Computed values

At the r2SCAN+U level, Ba3NiSb2O9 (P-3m1, #164) shows a Ni spin moment magnitude (with SOC) of 1.73 Bohr magnetons.
According to r²SCAN, Sc4NiAu3 (P4/mmm, #123) has a hyperbolic spectral bandwidth Δ(ħω) of 0.00 eV and an average interband ε₂ between 800 and 2500 nm of 12.
According to r²SCAN, Pd4Pt4Zn (I4/mmm) has an Im ε_inter at ħω = 0.5 eV of 122, an Im ε_inter at ħω = 0.75 eV of 70, an Im ε_inter at ħω = 1 eV of 48, an Im ε_inter at ħω = 1.25 eV of 35, an Im ε_inter at ħω = 1.5 eV of 29 and an Im ε_inter at ħω = 2 eV of 20.
At the r2SCAN+rVV10 shifted to the HSE06 gap level, RuOBrCl (Imm2, #44) shows a photon energy at which the direct absorption coefficient reaches 10 μm⁻¹ of 2.02 eV and an ideal solar cell efficiency for a 0.5 μm thick absorber with direct absorption only of 23.2 %.
According to r²SCAN, YScMg (I4mm, #107) has a R(450 nm) of 57 %, a R(550 nm) of 61 %, a R(633 nm) of 56 % and a R(650 nm) of 55 %.
At the r²SCAN level, Nd2Te4O11 (C2/c, #15) shows a volume per atom of 15 A^3/atom. Experiment gives it a volume of 15.18 Å³/atom (diffraction).
At the r²SCAN level, SrLa6In5 (Immm, #71) shows a V_zz(Sr) of -0.36 ×10²¹ V/m², an electric field gradient asymmetry η at the strontium nucleus of 0.44, a Sr NQCC (absolute value) of 2.62 MHz and a highest ν_NQR(Sr) of 0.430 MHz.
According to r²SCAN, Ca2BiGaO6 (P21/c) (at 600 K) has a κ_L of 2.2 W m⁻¹ K⁻¹, an isotopically pure κ_ph of 2.2 W m⁻¹ K⁻¹, a lattice thermal conductivity of a polycrystal with 100 nm grains of 2.0 W m⁻¹ K⁻¹, a lattice component of thermal diffusivity of 0.69 mm²/s, a constant-volume heat capacity of 3.21 MJ/(m³ K) and an anharmonic phonon line width in % of frequency (heat-capacity-weighted average) of 7.0.